Calculated properties

| formula | space group | system | functional | remark | calculated bandgap [eV] | measured |
|---|---|---|---|---|---|---|
| orthorhombic Ag2SbAsSe4 | Imma | - | DFT-PBEsol | - | 0.00 | - |
| monoclinic Ca2O2Cl3 | C2/m | uniaxial strain ε = -1% along [100] | AM05 | - | 0.00 | - |
| triclinic Ta6S | P-1 | - | r²SCAN+rVV10 | - | 0.00 | - |
| trirutile-type MgTa2O6 | - | -4.5% (001) biaxial strain, out-of-plane dimension fixed | DSH | - | 5.69 | MgTa2O6 (P42/mnm): optical gap 4.28 eV (at an unstated temperature, from the absorption edge in transmission, on a single crystal) |
| trigonal Ga9As8N | P31m | - | DFT-HSE06 | - | 0.35 | - |
| rhombohedral AlGaSnI6 | R3 | uniaxial strain ε = +0.5% along [1-100] | HSE06+D3(BJ) | - | 2.76 | - |
| orthorhombic CsKTlSb | Amm2 | - | DFT-HSE06 | - | 0.65 | - |
| orthorhombic Pr3IrO7 | Cmcm | - | DFT-HSE06 | 4f levels left out | 1.37 | optical gap 0.5 eV (roughly, at room temperature, from the optical conductivity, on a single crystal) |
| BiSiTe3 | P-31m | - | r²SCAN+rVV10 | - | 0.95 | BiSiTe3 (R-3): band gap 0.25 eV (infrared absorption edge) |
| rutile CrO2 | - | - | r²SCAN+U | - | 0.00 | - |
| rhombohedral ScInSe2 | R3m | - | HISS | - | 0.72 | - |
| hexagonal Mg2Ni3As | P63/mmc | - | HSEsol | - | 0.00 | - |
| monoclinic CaEu(CN2)Cl2 | Cm | - | DFT-HSE06 | - | 3.39 | - |
| orthorhombic B4PAs2Sb | Pmm2 | under biaxial strain of +1% in the (100) plane | DFT-PBEsol | - | 0.48 | - |
| monoclinic TlGaSSe | C2/m | uniaxial strain ε = +3% along [100] | MS2 | - | 0.68 | - |
| trigonal AgGaSe2 | P3m1 | - | MS2 | - | 0.00 | AgGaSe2 (I-42d): band gap 1.79 eV (single crystal, 80 K, optical absorption edge) |